Crystal  Space group  Case  Method  Remark  Result  experiment
Ag5Br4F  R3m, no. 160  -  r2SCAN+rVV10 shifted to the HSE06 gap  -  calculated absorption onset relative to the band gap 0.03 eV; photon energy at which the direct absorption coefficient reaches 10 μm⁻¹ 3.97 eV; α_dir(589 nm) 6.0 per μm; ideal solar cell efficiency for a 0.5 μm thick absorber with direct absorption only 30.4 %  -
ordered In0.5Ga0.5S0.5Se0.5  -  2D form  DFT (PBEsol)  -  effective mass of electrons 0.30 mₑ  -
PbSnTe2  R3m, no. 160  +2.4% [1-100] uniaxial strain, lateral dimensions fixed  HISS  without LO-TO splitting  highest-frequency Γ mode without LO–TO splitting 143 cm-1  unstrained Pb0.5Sn0.5Te (alloy, cubic rocksalt, Fm-3m): highest zone-centre phonon = 41.13 cm⁻¹ (300 K, inelastic neutron scattering)
Ge2O7Sr3  I4/mmm, no. 139  -  r2SCAN meta-GGA  -  αe 1.70; polaron binding energy E_pol (electron) 124 meV; polaronic electron mass 0.53 mₑ; hole–LO-phonon Fröhlich coupling αh 4.05; E_bind of the hole polaron 306 meV  -
GeN3Ti4  P6_3/mmc, no. 194  -  r2SCAN meta-GGA  -  median phonon energy weighted by contribution to the resistivity at 77 K 21 meV  -
NPt6Zn2  Fm-3m, no. 225  lattice parameters set to Ni6Zn2N values  HISS  -  calculated band gap 0.00 eV  -
FeGe2O4  P4_122, no. 91  -  r2SCAN+U shifted to the HSE06 gap  -  refractive index extrapolated to infinite wavelength 2.25; electronic part of the relative permittivity (εel) 5.08; refractive index at a wavelength of 589 nm 2.40; Δn (long-wavelength limit) 0.055; double refraction for 589 nm light 0.062; photon energy at which the direct absorption coefficient reaches 1 μm⁻¹ 2.97 eV  -
disilicon dinitride oxide  Cmc2_1, no. 36  +2.25% shear deformation between [001] and [100]  DFT (PBEsol)  -  lowest optical-branch frequency at the BZ center (negative for an imaginary mode) 177.7 cm-1; mean electronic dielectric constant ε∞ 3.406; n_avg (long-wavelength limit, mean over directions) 1.845  unstrained Si2N2O (sinoite, Cmc21): refractive index = 1.74 (at 589 nm, least principal value)